DFT results

When NiP3 (Im-3) is measured, the volume is 14.92 Å³/atom (diffraction). With PBE, we obtain for skutterudite-type NiP3 a mean atomic volume of 15.0 A^3/atom.